First-principles data

Formula, Space group, Case, Theory, Result, measured
Ge₃TeSe₂, P3m1, at 300 K, r²SCAN+rVV10, frequency below which phonons contribute 50% of κL 56 1/cm; frequency below which phonons contribute 90% of κL 122 1/cm, -
NiTe2, Pa-3, -, PBEsol, cell volume per atom 20.9 Å^3/atom, NiTe2 (P-3m1): volume 22.94 Å³/atom (diffraction)
LBO (LiB₃O₅), Pna2₁, holes in the valence band, HSE06 with spin–orbit coupling, Seebeck coefficient S at T = 900 K and doping concentration 1e+18 cm⁻³ 798 uV/K; Seebeck coefficient S at T = 900 K and doping concentration 1e+19 cm⁻³ 600 uV/K; Seebeck coefficient S at T = 900 K and doping concentration 1e+20 cm⁻³ 402 uV/K; Seebeck coefficient S at T = 900 K and doping concentration 1e+21 cm⁻³ 203 uV/K, -
PdSi₃P₄, I4̄2m, -, r2SCAN, refractive index n⊥ for polarisation normal to c 3.994; refractive index for light polarized along the c axis 4.184, -
YSc₆Se₈, Immm, -, r2SCAN, "minimum principal-axis plasma energy ħω_p,min 4.04 eV; intermediate-to-maximum principal plasma frequency ratio 0.99; α_sol (flat surface) 53 %; luminous transmittance in daylight (10 nm film) 87 %; negative of the ratio of the real to the imaginary part of the permittivity at 633 nm 0.00; R(633 nm) 12 %", -
MnTiO₄, P2₁/c, at 300 K, r²SCAN+U, phonon thermal conductivity 14 W m⁻¹ K⁻¹; lattice thermal conductivity κl in the absence of isotopic disorder 14 W m⁻¹ K⁻¹; lattice thermal conductivity κL for 100 nm grains 9.6 W m⁻¹ K⁻¹; lattice thermal diffusivity 4.8 mm²/s; CV/V 3.02 MJ/(m³ K); heat-capacity-weighted mean anharmonic linewidth relative to frequency (%) 1.9, -
Ca₂Cu₃Ga₆, P6̄2m, -, r2SCAN, G-modulus 36 GPa; Young's modulus E 93 GPa, -
KYTe2, R-3m, holes, r²SCAN with spin–orbit coupling, Seebeck coefficient S at T = 900 K and doping concentration 1e+18 cm⁻³ 568 uV/K; Seebeck coefficient S at T = 900 K and doping concentration 1e+19 cm⁻³ 373 uV/K; Seebeck coefficient S at T = 900 K and doping concentration 1e+20 cm⁻³ 191 uV/K; Seebeck coefficient S at T = 900 K and doping concentration 1e+21 cm⁻³ 73 uV/K, -
ZrRh₂Ir, P4/mmm, -, r2SCAN, Fermi-level DOS including spin-orbit effects 0.74 per eV per atom; cohesive energy with SOC 6.38 eV/atom, -
paralstonite BaCa(CO₃)₂, -, "(112̄2) facet, outermost layer O, subsurface 2 O, O, O and CaC and, on the other side, outermost layer O, subsurface O, O and Ba₃C₂O₄", r2SCAN, mean E_surf 0.55 J m-2; filled surface-state level above Ev 0.83 eV; tensile surface stress averaged over both faces and all in-plane directions 0.1 N/m, -
Sn₄Sb₃Se, Cmmm, -, r²SCAN+rVV10, volume-normalised absorption cross-section of a small spherical particle in water over 400–700 nm 8.0 μm²/μm³; volume-normalised absorption cross-section of a small spherical particle in water over 700–1350 nm 2.7 μm²/μm³, -
Rb2K3TlBr6, C2/m, -, r²SCAN+rVV10, "6p orbital population per Tl atom (occupied states) 0.8; 4p orbital population per Br atom (occupied states) 5.7; bromine 4p band centre (filled states only, valence band top at zero) -1.14 eV", -
Ge₂As₂Se₅, P3̄m1, -, vdW-DF-cx, density 5.74 g/cm3; energy relative to competing phases 5 meV atom⁻¹, -
CaVO₃, P1̄, -, r²SCAN+U, conduction-band effective mass 19° off the ac-plane normal 3.4 m0; electron effective mass at 12° from [101] 6.0 m0; electron effective mass at 20° from [101̄] 12 m0, -
YbPtIn4, Cmcm, -, r2SCAN, incompressibility 72 GPa, -
Cs2AgBr, P4/mmm, -, RS-DDH, computed Eg 1.45 eV, -